Calculated properties

HSE06 run on copper chromium disulfide (CuCrS₂) (#156) finished: calculated smallest valence-to-conduction band separation at the same k-point = 1.91 eV [experimental value: CuCrS2 (R3m): smallest direct gap 1.21 eV (nanostructure, UV-vis-NIR absorption)]
HSE06 run on SnSi₅ (#164) finished: calculated smallest valence-to-conduction band separation at the same k-point = 0.77 eV
HSE06 run on PtSi₃P₂ (#1) finished: calculated smallest valence-to-conduction band separation at the same k-point = 1.71 eV, calculated E_g^SOC = 1.00 eV
HSE06 run on NaLi₃GeO₄ (#88) finished: calculated smallest valence-to-conduction band separation at the same k-point = 5.66 eV, calculated E_g^SOC = 5.64 eV
HSE06 run on CaMoN₃ (#12) finished: calculated smallest valence-to-conduction band separation at the same k-point = 1.76 eV, calculated E_g^SOC = 1.75 eV
HSE06 run on Cs₂LaCeS₄ (#10) finished: calculated smallest valence-to-conduction band separation at the same k-point = 2.89 eV
HSE06 run on RbCuFe2Br8 (C2/m) finished: calculated smallest valence-to-conduction band separation at the same k-point = 1.84 eV
HSE06 run on BaPbBr₂F₂ (#99) finished: calculated smallest valence-to-conduction band separation at the same k-point = 4.39 eV, calculated E_g^SOC = 3.81 eV, calculated minimum direct band gap with spin-orbit coupling = 3.90 eV